Calculated properties

HSE predicts that a pair made of yttrium incorporated on the lanthanum sublattice and a vacant oxygen site in hexagonal La2O3 in P-3m1 has a binding energy (positive if they attract) (Y_La(0) + v_O(+2) → Y_La–v_O(+2)) of 0.39 eV, a binding energy (positive if they attract) (Y_La(0) + v_O(+1) → Y_La–v_O(+1)) of 0.13 eV, a binding energy (positive if they attract) (Y_La(0) + v_O(0) → Y_La–v_O(0)) of 0.12 eV and a binding energy (positive if they attract) (Y_La(0) + v_O(-2) → Y_La–v_O(-2)) of 0.06 eV. r²SCAN gives Nb14RhIr in Cmmm a unscreened plasma energy of free electrons of 5.73 eV, a least unscreened plasma energy over polarisations of 5.07 eV, a lowest plasmon of 11.26 eV, a plasmonic quality −ε1/ε2 at 633 nm of 0.44, a sunlight absorbed by an opaque piece of 30 % and a daylight through a 10 nm film of 17 %. r²SCAN+U predicts that Li2FeF6 in P42/mnm has an electron density of states mass of 35 m_e, an effective density of conduction states at 300 K of 5.3e+21 per cm³, a distance to the next conduction band of its spin of 0.00 eV, a hole mass of 24 m_e, a hole density of states mass of 17 m_e and an effective density of valence states at 300 K of 1.8e+21 per cm³. HSE gives Sr2MgS3 in Pnma a computed least direct gap of 3.55 eV and a computed band gap with spin-orbit coupling of 3.54 eV. SCAN predicts that tetragonal Hf-Zr-Pt-Pd compound HfZrPt2Pd4 in P4/mmm has a computed band gap of 0.00 eV. HSE gives PdPt3S8 in R-3m a computed band gap of 0.99 eV. r²SCAN+rVV10 predicts that Eu(NO3)(OH)2 in P21 has an energy above hull of 0.0 meV/atom, a cohesive energy of 4.39 eV/atom and a density of 4.66 g/cm³. r²SCAN+rVV10 gives HgGeS in Pmmn a states at the Fermi level per eV per atom of its element (Hg 5d) of 0.00, a states at the Fermi level per eV per atom of its element (Ge 4s) of 0.018, a states at the Fermi level per eV per atom of its element (Ge 4p) of 0.016 and a states at the Fermi level per eV per atom of its element (S 3p) of 0.043. r²SCAN predicts that normal spinel MgGa2O4 has an energy above hull of 20 meV/atom, a cohesive energy of 5.05 eV/atom and a density of 5.22 g/cm³. As measured, it has a density of 5.298 g/cm³ (spinel, X-ray density). SevenNet-l3i5 (machine-learned potential) predicts that rhombohedral sodium uranium sulfide NaUS4 in R-3m has a lowest optical phonon at the zone centre (negative if imaginary) of 60.47 cm⁻¹. r²SCAN predicts that trigonal titanium tin oxide Ti2SnO6 in P-31m has a bulk modulus of 222 GPa. r²SCAN predicts that tetragonal Ti-Pd-Al compound Ti3PdAl4 in P4/mmm has a mean Bader basin volume (Ti) of 13.1 Å³, a mean Bader basin volume (Pd) of 21.4 Å³ and a mean Bader basin volume (Al) of 16.1 Å³. r²SCAN gives cubic Sr-Cu-Sn compound SrCu4Sn12 in Im-3 a nearest neighbours (Cu–Sn) of 2.63 Å and a nearest neighbours (Sr–Sn) of 3.57 Å. r²SCAN with HSE06 band edges gives Er on Bi's site in Aurivillius-phase SrBi2Ta2O9 in Cmc21 (in the growth that favours it most) a formation energy with Fermi level at valence band top (charge +4) of -2.61 eV, a formation energy with Fermi level at valence band top (charge +3) of -1.62 eV, a formation energy with Fermi level at valence band top (charge +2) of -0.80 eV and a formation energy with Fermi level at valence band top (charge 0) of 0.72 eV. r²SCAN predicts that tetragonal Ti-Fe-Co compound TiFeCo2 in P4/mmm has a field gradient Vzz (Co) of -1.89 ×10²¹ V/m², a field gradient's asymmetry (Co) of 0.06, a quadrupole coupling size (Co) of 19.2 MHz and a highest NQR line (Co) of 4.11 MHz. r²SCAN+rVV10 and r²SCAN gives trigonal CaMg2SbAs in P3m1 a largest longitudinal e of 0.10 C/m², a largest longitudinal d of 1.3 pC/N, a largest shear d of 2.3 pC/N, a size of hydrostatic d of 0.5 pC/N, a largest longitudinal g of 10.1 mV m/N and a largest thickness coupling k2 of 0.1 %. r²SCAN+D3(BJ) gives orthorhombic mercury chloride HgCl2 in Pnma (+3% (100) biaxial strain) a volume of 27.9 Å³ per atom. In the lab, unstrained HgCl2 (Pnma) shows a volume of 27.37 Å³/atom (diffraction). r²SCAN+rVV10 and HSE06 predicts that KMnBi in P4/nmm has a strongest infrared line of 151 cm-1, a strongest infrared line's intensity of 151 km/mol, a total infrared intensity of 250 km/mol and a highest polar longitudinal frequency of 184 cm-1. r²SCAN gives tetragonal Zr-Pt-Zn compound ZrPt5Zn4 in P4/mmm (remark: elastically unstable) a density of 14.8 g/cm³. r²SCAN gives the (100) surface of NdZnAsO in P4/nmm (ending in NdZnAsO over NdZnAsO) an outer atoms move out from slab middle (Nd) of -0.24 Å, an outer atoms move out from slab middle (Zn) of -0.27 Å, an outer atoms move out from slab middle (As) of 0.08 Å and an outer atoms move out from slab middle (O) of -0.01 Å. HSE06 with spin–orbit coupling predicts that electrons in antiperovskite Li3OBr in Pm-3m has a highest power factor over relaxation time (300 K) of 11 ×10¹⁰ W/(m K² s), a highest power factor over relaxation time (600 K) of 33 ×10¹⁰ W/(m K² s) and a highest power factor over relaxation time (900 K) of 65 ×10¹⁰ W/(m K² s). r²SCAN+rVV10 gives the delafossite-type PdCoO2 (01−11)/Pd (001) interface a work of separation of 2.13 J/m², a work of adhesion (at most twice the metal's surface energy) of 2.13 J/m², a contact angle of 89 degrees and a spacing of 1.43 Å. spin-polarised G0W0 from r²SCAN (with PBEsol+U's spin-orbit coupling added) gives orthorhombic calcium vanadium oxide CaV3O5 in Cmcm (start: r²SCAN) a splitting of the conduction edge between the spins by G0W0 from r2SCAN with spin-orbit coupling of 0.00 eV and a margin from the conduction edge up to the lowest empty d level by G0W0 from r2SCAN with spin-orbit coupling of 0.00 eV. r²SCAN predicts that orthorhombic Ba-Mg-Ag compound BaMg5Ag2 in Immm has a formation energy of -0.15 eV per atom. r²SCAN gives rhombohedral calcium zirconium tin oxide Ca2ZrSnO6 in R3 (at 300 kelvin) a lattice thermal conductivity of 7.7 W/(m K), an isotopically pure lattice thermal conductivity of 7.7 W/(m K), a lattice thermal conductivity in 100 nm grains of 4.9 W/(m K), a lattice thermal diffusivity of 3.0 mm²/s, an isochoric heat capacity of 2.54 MJ/(m³ K) and a heat capacity weighted anharmonic linewidth percent of frequency of 2.1. r²SCAN predicts that hexagonal scandium nickel gallium germanide Sc3NiGa3Ge2 in P-62m (remark: metallic, and in good metals electrons carry most of the heat) has an electronic thermal conductivity by Wiedemann Franz at 300 K of 17 W/(m K), a bulk over shear modulus of 1.80, a longitudinal sound speed of 5.39 km/s, a transverse sound speed of 3.04 km/s, a mean sound speed of 3.38 km/s, a Debye temperature of 394 K and a minimum lattice thermal conductivity of 0.97 W/(m K). optPBE-vdW gives orthorhombic Rh-Al-In compound Rh2Al3In3 in Pmc2_1 a volume of 19.2 Å³ per atom. GGA-PBEsol predicts that rhombohedral In7P2As3Sb2 in R3m has a lowest optical phonon at the zone centre (negative if imaginary) of 22.16 cm⁻¹. r²SCAN+rVV10 gives a tetragonal BaSrTi2O6 (100) [perovskite (110)]/half-Heusler HoNiSb (110) junction a work of separation of 1.69 J/m², a shortest distance across of 2.00 Å and an interface dipole of 0.156 eV. r²SCAN predicts that monoclinic V-W-Mo compound V4W5Mo4 in C2/m has a reflectance (450 nm) of 57 %, a reflectance (550 nm) of 56 %, a reflectance (633 nm) of 59 % and a reflectance (650 nm) of 59 %. r²SCAN gives tetragonal Au-In-Ga compound AuIn2Ga2 in P4/mbm an absorption of a small sphere in water (400 to 700 nm) of 6.3 μm²/μm³ and an absorption of a small sphere in water (700 to 1350 nm) of 1.9 μm²/μm³. r²SCAN gives monoclinic Sc-Zr-Au compound Sc2ZrAu6 in C2/m an electrons per atom (filled shells, Sc 3d) of 1.9, a band centre from the Fermi level (filled shells, Sc 3d) of -2.60 eV, an electrons per atom (filled shells, Zr 4d) of 3.1, a band centre from the Fermi level (filled shells, Zr 4d) of -3.09 eV, an electrons per atom (filled shells, Au 5d) of 9.6 and a band centre from the Fermi level (filled shells, Au 5d) of -5.10 eV.